Simulation summary

1. Au₂Mn in Cmcm, #63: DFT-r2SCAN nearest neighbours (Mn–Au) 2.79 Å
2. Ge2S3 in Pnma: r2SCAN + SOC (remark: The undoped crystal's own electrons and holes change the coefficient by 10 μV/K or more up to 10¹⁹ per cm³ at 600 K and up to 10¹⁹ at 900 K, and the second set's often at heavier doping and lower temperature too. Those values, of which some even have their sign reversed, hang on the gap, and on giving electrons and holes the same relaxation time. r2SCAN usually makes a gap too narrow. HSE06 gives these bands a gap of 0.99 eV) undoped conductivity over relaxation time (a, 300 K) 0.00012 ×10¹⁸ per Ω m s, undoped conductivity over relaxation time (a, 600 K) 0.059 ×10¹⁸ per Ω m s, undoped conductivity over relaxation time (a, 900 K) 0.54 ×10¹⁸ per Ω m s, undoped conductivity over relaxation time (b, 300 K) 0.00012 ×10¹⁸ per Ω m s, undoped conductivity over relaxation time (b, 600 K) 0.075 ×10¹⁸ per Ω m s, undoped conductivity over relaxation time (b, 900 K) 0.79 ×10¹⁸ per Ω m s
3. LaMgInBi3 in P21/m: r2SCAN+rVV10 formation energy -0.48 eV per atom
4. S₂Te₇ in C2, #5, temperature: 300, bands: hse06, carriers: electrons, doping: 19: AMSET without the carriers' screening of phonons (r2SCAN's bands fitted to HSE06's, with spin-orbit coupling) mobility of electrons at 300 K by AMSET 128 cm²/(V s), mobility of electrons at 300 K by AMSET along the second-best axis 120 cm²/(V s), share of polar phonons in the pure crystal's scattering of electrons at 300 K 78 %, rate at which polar phonons scatter electrons in the pure crystal at 300 K 24.5 per ps, mobility with 10¹⁹ electrons per cm³ at 300 K by AMSET 102 cm²/(V s), conductivity with 10¹⁹ electrons per cm³ at 300 K by AMSET 163 S/cm
5. B₂CaO₆Ti in R3̄, #148, hole transport: HSE06 + SOC Seebeck coefficient at 600 K (doping 1e+18 per cm³) 792 μV/K, Seebeck coefficient at 600 K (doping 1e+19 per cm³) 594 μV/K, Seebeck coefficient at 600 K (doping 1e+20 per cm³) 396 μV/K, Seebeck coefficient at 600 K (doping 1e+21 per cm³) 204 μV/K
6. O₃VZn in C2/c, #15: spin-polarised G0W0 from HSE06 (with r2SCAN+U's spin-orbit coupling added) splitting of the conduction edge between the spins by G0W0 from HSE06 with spin-orbit coupling 0.50 eV, band gap by G0W0 from HSE06 with spin-orbit coupling 2.12 eV, margin from the conduction edge up to the lowest empty d level by G0W0 from HSE06 with spin-orbit coupling 0.00 eV
7. CuTe₅Y₆ in C2/m, #12: r2SCAN+rVV10 colour CIELAB (L*) 57, colour CIELAB (a*) 3, colour CIELAB (b*) -1, colour CIELAB (C*) 3
8. Ag₂HgS₂SnTe₂ in Fmm2, #42: mBEEF theoretical gap between filled and empty levels 0.000 eV
9. β-trilithium vanadate: DFT-HSE06 theoretical least direct gap 5.81 eV [lab value: optical gap = 3.87 eV (single crystal, UV-visible transmission edge)]
10. Li8RhO6 in R-3: r2SCAN shifted to the HSE06 gap theoretical onset above band gap 0.05 eV, onset of direct absorption at 10 per μm 1.96 eV, efficiency of an ideal solar cell 0.5 μm thick by direct absorption 22.7 %
11. Br₃IPa in C2/m, #12: r2SCAN+rVV10 energy above hull 62 meV/atom, cohesive energy 4.04 eV/atom, density 5.18 g/cm³, formation energy with spin-orbit coupling -1.477 eV/atom
12. AlCuMg₁₄O₁₆ in P4/mmm, #123: r2SCAN + SOC (remark: The undoped crystal's own electrons and holes change the coefficient by 10 μV/K or more up to 10¹⁹ per cm³ at 900 K, and the second set's often at heavier doping and lower temperature too. Those values, of which some even have their sign reversed, hang on the gap, and on giving electrons and holes the same relaxation time. r2SCAN usually makes a gap too narrow. HSE06 gives these bands a gap of 2.36 eV) undoped conductivity over relaxation time (a, 600 K) 0.00075 ×10¹⁸ per Ω m s, undoped conductivity over relaxation time (a, 900 K) 0.026 ×10¹⁸ per Ω m s, undoped conductivity over relaxation time (c, 600 K) 0.0010 ×10¹⁸ per Ω m s, undoped conductivity over relaxation time (c, 900 K) 0.035 ×10¹⁸ per Ω m s